Simulation summary

Al$_{2}$O$_{3}$ (R$\bar{3}$) by PBEsol (remark: without LO-TO splitting) => highest optical phonon frequency at Γ 728 cm^-1 [measured: Al2O3 (corundum, R-3c): highest zone-centre phonon 751 cm⁻¹ (ceramic, Raman backscattering)]
Ca$_{2}$Rh$_{3}$Si (P6$_{3}$/mmc) by r2SCAN => interband part of Im ε(ω) at a photon energy of 0.5 eV 55, interband part of Im ε(ω) at a photon energy of 0.75 eV 57, interband part of Im ε(ω) at a photon energy of 1 eV 41, interband part of Im ε(ω) at a photon energy of 1.25 eV 33, interband part of Im ε(ω) at a photon energy of 1.5 eV 27, interband part of Im ε(ω) at a photon energy of 2 eV 19
MoRh3 on GaN(000-1) by r²SCAN with HSE06 band edges (remark: this method failed its lab check) => n-SBH 1.51 eV, p-SBH 1.65 eV
CaSn$_{2}$Te$_{3}$ (P$\bar{3}$m1) by r2SCAN => lowest Γ-point phonon frequency excluding acoustic modes (imaginary reported as negative) 34.72 cm^-1, isotropic average of the lattice thermal conductivity tensor at 300 K 1.014 W/m-K, basal-plane (⊥ c) lattice thermal conductivity at T = 300 K 1.034 W/m-K, lattice thermal conductivity parallel to c (300 K) 0.974 W/m-K, Tr(κ$_{L}$)/3 at 300 K with zero isotopic mass variance 1.020 W/m-K
Ca$_{2}$Ag$_{3}$Sn (Fmmm) by r2SCAN => mean Bader charge on calcium atoms 1.40 e, mean Bader charge on silver atoms -0.68 e, mean Bader charge on tin atoms -0.77 e
Sn$_{5}$S$_{6}$Te$_{4}$ (P3m1), +0.8% biaxial strain parallel to (0001) by r²SCAN+D3(BJ) => density of states within about 0.4 eV of the Fermi energy 0.224 states/eV per atom, mean biaxial stress (tension positive) 0.851 GPa
Pt$_{6}$CuAl$_{5}$ (Immm) by r2SCAN => wavelength of the dip in R(λ) 550 nm, reflectance at the dip minimum 42 %
amorphous Si52La25Zr23 oxide by r²SCAN+rVV10 (remark: a learned potential made the glass) => electronic dielectric constant 3.23, static dielectric constant 12.2
ScPt$_{5}$Ga (P4/mmm) by r2SCAN (remark: metallic, and in good metals electrons carry most of the heat) => Pugh's ductility index (B/G) 2.42, longitudinal sound velocity 4.38 km/s, transverse sound velocity 2.26 km/s, Debye sound velocity v$_{D}$ 2.53 km/s, Debye temp. 298 K, minimum lattice thermal conductivity κ$_{min}$ 0.78 W/m-K
Ni$_{4}$Cu$_{3}$ (I4/mmm) by r2SCAN => normalized volume derivative of the magnetic moment, (V/M)(dM/dV) 1.15, bulk modulus of elasticity 191 GPa
beta-Si$_{3}$N$_{4}$ (P6$_{3}$/m), boron replacing silicon (BSi) by HSE06 (remark: shallow levels aren't counted) => maximum stable charge 0 e, lowest stable charge state -1 e
Ra3CoN3 (P63/m) by r2SCAN => N(E$_{F}$) including spin-orbit coupling 0.59 per eV per atom